DFT results

Compound & Symmetry & Case & Method & Theoretical bandgap [eV] & experiment \\
\hline
TiNb$_{2}$V & P4/mmm & - & r2SCAN & 0.00 & - \\
CaTiO3 & R-3 & on the lattice of CaZrO3 & HSE06 & 5.04 & unstrained CaTiO3 (Pnma): band gap 3.2 eV (powder, 295 K, UV-vis absorption) \\
Cu$_{4}$Ge$_{2}$Se$_{3}$S$_{3}$ & Pmm2 & (1+1) SL & SCAN & 0.00 & - \\
K$_{3}$LiPu$_{2}$Se$_{6}$ & C2/m & - & HSE06 & 1.26 & - \\
AgIn$_{4}$(110) slab & I4/mmm & 4.6 Å slab & HSE06 & 0.00 & - \\
Mg$_{2}$SnS$_{3}$O & Cm & shear strain of +1.8% between the [001] and [010] directions & DD-r2SCANH & 1.98 & - \\
Cu2TeBr6 & R-3 & +1.2% uniaxial strain along [1-100] & r2SCAN & 1.57 & - \\
ZrIn$_{2}$Al & I4/mmm & - & r2SCAN & 0.00 & - \\
CuGa3P2S2 & P-4m2 & - & r2SCAN+D3(BJ) & 1.08 & - \\
Mg$_{2}$PdGa$_{3}$ & Pmm2 & - & HSE12+SOC & 0.00 & - \\
InGaSSe(100) slab & Pmn2$_{1}$ & 5.8 Å slab & HISS & 1.39 & - \\
Ca$_{3}$GeSe$_{4}$ & Pmm2 & - & HSE06 & 1.51 & - \\
Ni2Rh2O5 & C2/m & - & r2SCAN+U & 0.00 & - \\
RbLiUTe$_{3}$ & P2$_{1}$/m & - & HSE06 & 1.55 & - \\
PbZn$_{12}$Si$_{5}$O$_{24}$ & P1 & - & r2SCANh & 3.38 & - \\
Ge$_{3}$SiC$_{2}$ & Cm & at a pressure of 2.5 GPa & HSE06 & 0.00 & - \\
Sc$_{2}$HfZr$_{3}$N$_{6}$ & C2/m & - & HSE06 & 0.00 & - \\
CaF2-type platinum dialuminide & - & -3.6% [001] uniaxial strain & LDA & 0.00 & unstrained PtAl2 (Fm-3m): band gap 0 eV (a metal, no gap) \\
RaMnO$_{3}$ & P6$_{3}$/mmc & - & HSE06 & 4.05 & - \\
Pt$_{5}$S$_{8}$Se$_{2}$ & P-3m1 & uniaxial strain ∥ [1-100]: +3%, transverse dimensions constant & rev-vdW-DF2 & 0.00 & - \\
AcSnH & Cmcm & - & r2SCAN & 0.00 & - \\
Ti$_{2}$CN$_{4}$ & P-3m1 & cell parameters taken from Hf$_{2}$CN$_{4}$ & r2SCANh+SOC & 1.47 & - \\
AlGaO$_{2}$Cl$_{2}$ & Pmm2 & cell parameters taken from AlInO$_{2}$Cl$_{2}$ & r2SCAN+D3(BJ) & 4.50 & - \\
C6H8N12Zn & P-1 & - & HSE06 & 4.52 & - \\
zinc oxide & I4/m & - & HSE06 & 2.80 & ZnO (hexagonal): band gap 3.44 eV (direct, at low temperature) \\
C$_{11}$H$_{20}$Cl$_{3}$GaN$_{2}$ & P-1 & - & HSE06 & 5.22 & - \\
(CO$_{2}$)$_{2}$(SO$_{3}$) & C2 & - & HSE06 & 6.12 & - \\
Cd2MgSTe2 & P3m1 & - & HISS & 1.65 & - \\
Sr$_{3}$Pb$_{5}$O$_{8}$ & Cm & - & PBEsol & 1.39 & - \\
LaRuCoAs$_{2}$ & I-4m2 & - & PBEsol+DMFT & 0.00 & - \\
RbTeSe & C2 & - & HSE06 & 1.24 & - \\
Mn$_{2}$WSi & Fm-3m & - & HSE06 & 0.00 & - \\